DFT results

Formula & Space group & Case & Theory & Remark & Result & experimental value \\
\hline
SnAg2Y2 & P4/mbm & - & r²SCAN & - & Y-4d N(EF) per eV per Y atom 0.72; Ag-4d N(EF) per eV per Ag atom 0.036; Sn-5s N(EF) per eV per Sn atom 0.019; Sn-5p N(EF) per eV per Sn atom 0.32 & - \\
CuDy3GeSe7 & P63 & - & r²SCAN & - & EFG tensor eigenvalue Vzz for Cu 8.06 ×10²¹ V/m²; Cu quadrupolar asymmetry parameter ηQ 0.00; abs(CQ) for Cu 42.9 MHz; highest-frequency Cu NQR line 21.4 MHz; EFG tensor eigenvalue Vzz for Ge -1.17 ×10²¹ V/m²; Ge quadrupolar asymmetry parameter ηQ 0.00 & - \\
AuRb4Br7 & C2/m & - & r2SCAN+rVV10 & - & avg. Bader charge (Rb) 0.85 e; avg. Bader charge (Au) 0.35 e; avg. Bader charge (Br) -0.54 e & - \\
Sr6CaZr(BO3)6 & R-3 & holes & HSE06 + SOC & The holes are so heavy that they may hop rather than move in bands, which the calculation assumes & Seebeck coefficient S at T = 300 K and doping concentration 1e+18 cm⁻³ 766 μV/K; Seebeck coefficient S at T = 300 K and doping concentration 1e+19 cm⁻³ 568 μV/K; Seebeck coefficient S at T = 300 K and doping concentration 1e+20 cm⁻³ 368 μV/K; Seebeck coefficient S at T = 300 K and doping concentration 1e+21 cm⁻³ 164 μV/K & - \\
GaMg2Y & P4/mmm & - & r²SCAN & - & ρλ along the worst axis 20.2 ×10⁻¹⁶ Ω m² & - \\
(N2H6)(HPO3F)2 & C2/c & - & r2SCAN+rVV10 & - & E_form -1.44 eV atom⁻¹ & - \\
Mo3Y2O12 & P-421m & interstitial Y (Y_i) & r2SCAN with HSE06 band edges & - & ZPL position for hole capture by a center of charge +2 3.56 eV; reorganization energy for hole capture by the q = +2 defect 1.87 eV; average vibrational quantum for hole capture by a center of charge +2 55 meV; classical activation energy for non-radiative capture of a hole by the defect with charge +2 0.38 eV; peak emission energy Eem for hole capture at charge +2 (if radiative) 1.69 eV; emission bandwidth at 300 K for hole capture by a center of charge +2 0.85 eV & - \\
CeOF & P4/nmm & - & r2SCAN+U & - & distance between the nearest cerium and oxygen atoms 2.37 Å; distance between the nearest cerium and fluorine atoms 2.60 Å & - \\
Cs2Ag2Ni(SCN)6·2H2O & P21/c & - & r2SCAN+rVV10 & - & mean atomic volume 17.5 Å³/atom & volume = 18.75 Å³/atom (293 K, diffraction) \\
Sc2CCl2 & R-3m & - & rev-vdW-DF2 & - & E_form -1.73 eV atom⁻¹ & - \\
SnMgCaO4 & Imma & - & r²SCAN & - & highest longitudinal-optic (LO) polar mode frequency 701 cm⁻¹ & - \\
C20H12Br5I & P-1 & - & r2SCAN+rVV10 & - & energy above the ground-state hull 193 meV atom⁻¹; energy of cohesion 4.96 eV atom⁻¹; ρ_calc 2.46 g cm⁻³; formation energy per atom including spin-orbit coupling 0.065 eV atom⁻¹ & - \\
PdLi2O2 & Immm & at T = 600 K & r²SCAN & - & median group velocity of heat-carrying phonons along the direction of highest thermal conductivity 3.5 km/s; median τph (heat carriers, highest-κ direction) 2.9 ps & - \\
antiperovskite SnSr3O & Pm-3m & - & N12 & - & mean atomic volume 26.5 Å³/atom & - \\
Rb2HgO2(001) (I4/mmm)/InP(110) (F-43m) interface, coincidence cell 2 & - & - & r2SCAN+rVV10 with HSE06 band edges & - & valence band discontinuity ΔEv (positive if higher in Rb2HgO2) 1.04 eV; conduction band discontinuity ΔEc (positive if higher in Rb2HgO2) 3.05 eV & - \\
VTe2 & C2/m & - & r2SCAN+rVV10 & the magnetic order is undecided & magnetization M 0.43 μB per atom & - \\
Sr2SnS3 & Immm & - & r2SCAN + SOC & - & σaa/τ at zero doping and T = 900 K 7.1e-05 ×10¹⁸ per Ω m s; b-axis electrical conductivity per relaxation time σ/τ of the undoped material at 900 K 0.0031 ×10¹⁸ per Ω m s; intrinsic electrical conductivity in the c direction divided by the relaxation time at 900 K 2.3e-05 ×10¹⁸ per Ω m s & - \\
FeCuBaF6 & P212121 & - & r2SCAN+U & - & ρ_calc 4.80 g cm⁻³; energy relative to the most stable decomposition products 72 meV atom⁻¹ & - \\
ZnMn2As2 & P-3m1 & - & vdW-DF3-opt2 & - & E_form 0.05 eV atom⁻¹ & - \\
HfZn2O4 & C2/m & (010) plane strained biaxially by +0.5% & r2SCAN+D3(BJ)-ATM & - & mean atomic volume 12.7 Å³/atom & - \\
BaAg4Si2 & Cmmm & - & r²SCAN & - & occupation n_5p per Ba atom 6.0; Ba 5p-band center vs. EF (occupied states) -13.30 eV; occupation n_4d per Ag atom 9.8; Ag 4d-band center vs. EF (occupied states) -5.06 eV; occupation n_3p per Si atom 3.4; Si 3p-band center vs. EF (occupied states) -2.90 eV & - \\
Al4Ti2Sc & I4/mmm & - & r²SCAN & - & 11 component of the elastic stiffness tensor in Voigt notation 174 GPa; 12 component of the elastic stiffness tensor in Voigt notation 92.3 GPa; 13 component of the elastic stiffness tensor in Voigt notation 54.5 GPa; 33 component of the elastic stiffness tensor in Voigt notation 190 GPa; 44 component of the elastic stiffness tensor in Voigt notation 79.7 GPa; 66 component of the elastic stiffness tensor in Voigt notation 102 GPa & - \\
LaLiTe & P-6m2 & - & r2SCAN+rVV10 & - & Fermi-level DOS including spin-orbit effects 0.09 per eV per atom & - \\
Y6P5As & C2/m & neutral Ar interstitial, 36-atom cell & HSE06 & - & average DOS within approximately ±0.4 eV of the Fermi level 0.051 states/eV per atom & - \\